First-principles data

r²SCAN+rVV10 run on CdCsScTe3 [Cmcm] finished: static dielectric constant κ = 16.5
PBEsol run on antifluorite Rb2S [Fm-3m], under 1 GPa pressure finished: static dielectric constant κ = 5.8
PBEsol run on rhombohedral perovskite AlLaO3, +3% uniaxial deformation along [0001] finished: static dielectric constant κ = 32.9 [measured: unstrained AlLaO3 (rhombohedral perovskite, R-3c): static permittivity 23.4 (ceramic, 298 K, microwave frequency)]
PBE+D3(BJ) run on Janus SnSSe [P3m1], +1.2% biaxial strain in the (0001) plane (remark: doubtful) finished: static dielectric constant κ = 19.4
PBEsol run on BGaPSb [P3m1] (remark: doubtful) finished: static dielectric constant κ = 12.2
PBEsol run on Ge2N4O2SiTi [P1] finished: static dielectric constant κ = 8.2
r²SCAN+rVV10 run on InS4Sn2Tl [C2/m] finished: static dielectric constant κ = 52.4
PBEsol run on ordered Hf0.25Zr0.75O2 [P-42m], -3% (110) biaxial strain finished: static dielectric constant κ = 35.6
PBE run on AlGaIn2O6 [R3] finished: static dielectric constant κ = 14.9
r2SCAN run on 2H-LiNbSe2 finished: static dielectric constant κ = 16.0
r²SCAN+rVV10 run on matlockite-type BiIO finished: static dielectric constant κ = 54.9
r²SCAN+D4 run on AlAs2Ga3P2 [Cm], +1.5% uniaxial deformation along [001] finished: static dielectric constant κ = 11.7
r²SCAN+rVV10 run on INZr [R-3m] finished: static dielectric constant κ = 12.1
r²SCAN+rVV10 run on O7Tl2W2 [Amm2] finished: static dielectric constant κ = 36.6
r2SCAN run on LiMgVO4 [I212121] finished: static dielectric constant κ = 8.0 [measured: LiMgVO4 (Cmcm): static permittivity 9.1 (microwave dielectric measurement)]
LDA run on GePtZr [F-43m] finished: static dielectric constant κ = 20.6
PBE run on corundum-type In2O3, -2% (0001) biaxial strain (remark: doubtful) finished: static dielectric constant κ = 12.8
r²SCAN+D3(BJ) run on Na7LiSe4 [P-43m] finished: static dielectric constant κ = 7.0
PBE run on Ga2HgTe4 [I-4] (remark: doubtful) finished: static dielectric constant κ = 16.1
PBEsol run on α-Ga2O3 [R-3c] finished: static dielectric constant κ = 15.0 [measured: Ga2O3 (alpha, corundum, R-3c): static permittivity 12.14 (film, in the basal plane, 300 K, infrared ellipsometry with LST relation)]
PBEsol run on CuLaOSe [P4/nmm] finished: static dielectric constant κ = 20.2
PBEsol run on ordered Sc0.5Al0.5N [R-3m], strained +3.38% in shear between [0001] and [11-20] finished: static dielectric constant κ = 32.1
r²SCAN+rVV10 run on Cl4PbSr [Pmn2_1] finished: static dielectric constant κ = 18.4
PBE run on Cd2S2SeZn [P3m1] (remark: doubtful) finished: static dielectric constant κ = 10.6
r²SCAN+rVV10 run on La2PbS4 [P-4] finished: static dielectric constant κ = 45.5
LDA+U run on cubic perovskite RbZnF3 [Pm-3m] finished: static dielectric constant κ = 7.1
r2SCAN run on xenotime O4PY [I4_1/amd] finished: static dielectric constant κ = 8.6 [measured: static permittivity 8.1 (xenotime, natural mineral)]
r²SCAN+rVV10 run on Cl4InTl3 [P4mm] finished: static dielectric constant κ = 46.9
r2SCAN run on PRhS [P2_13] finished: static dielectric constant κ = 18.3
PBEsol run on GeN6Si2Zn3 [C2/m] finished: static dielectric constant κ = 48.9
PBEsol run on Na2BiNbO6 [R3] finished: static dielectric constant κ = 66.1
PBE run on Cu2InGaO4 [P-3m1] (remark: doubtful) finished: static dielectric constant κ = 10.4